{"compound": "HfN4NbTi2", "space_group": "No. 187", "method": "DFT-PBEsol", "remark": "without LO-TO splitting", "highest zone-center phonon [cm⁻¹]": 689}
{"compound": "LaRh6Si4", "space_group": "No. 187", "method": "PBEsol with the coupling to phonons", "Sommerfeld coefficient γ [mJ/(mol K²)]": 10.37}
{"compound": "CaGeN2", "space_group": "No. 166", "method": "AM05", "electron effective mass [electron masses]": 0.29}
{"compound": "FeO", "space_group": "No. 71", "experimental value": "FeO (Fm-3m): ordered moment = 4.03 μB (for Fe, for the composition Fe₀.₉₉O, at 8 K, by neutron diffraction, on a powder)", "method": "r2SCAN+U+rVV10", "remark": "the magnetic order is undecided", "largest atomic moment [μB]": 3.45, "magnetisation [T]": 0.00}
{"compound": "La2Mn2O3Se2", "space_group": "No. 139", "method": "DFT-PBE", "density [g/cm³]": 6.07, "energy above competing phases [meV/atom]": 16, "cohesive energy [eV/atom]": 5.57}
{"compound": "Co3FeMn6", "space_group": "No. 129", "method": "DFT-r2SCAN", "volume [Å³ per atom]": 13}
{"compound": "NPtTi3", "space_group": "No. 140", "method": "r2SCAN+rVV10", "volume [Å³ per atom]": 14}
{"compound": "FeLu2Na2O5", "space_group": "No. 12", "method": "r2SCAN+U", "density [g/cm³]": 6.82, "energy above competing phases [meV/atom]": 35}
{"compound": "Ge2Sr", "space_group": "No. 164", "method": "DFT-PBEsol", "remark": "doubtful: differences from other cells or methods may come from unequal k-meshes, smearings or other settings", "mean linear thermal expansion coefficient at 300 K [10⁻⁶/K]": 14.29, "thermal expansion coefficient across the c axis at 300 K [10⁻⁶/K]": 11.22, "thermal expansion coefficient along the c axis at 300 K [10⁻⁶/K]": 20.44, "mean Grüneisen parameter at 300 K": 1.330}
{"compound": "hcp Ni", "space_group": "P63/mmc", "experimental value": "Ni (Fm-3m): shear modulus = 75.8 GPa (293 K), Young's modulus = 199.5 GPa (293 K, unmagnetised, soft)", "method": "DFT-r2SCAN", "shear modulus [GPa]": 91, "Young's modulus [GPa]": 240}
{"compound": "In2Pt3", "space_group": "No. 194", "method": "DFT-r2SCAN", "density [g/cm³]": 14.35, "energy above competing phases [meV/atom]": -47, "cohesive energy [eV/atom]": 4.95, "states at Fermi level [per eV per atom]": 0.14}
{"compound": "L12 In3Sc", "method": "DFT-PBEsol", "remark": "doubtful", "electron-phonon coupling constant λ": 0.510}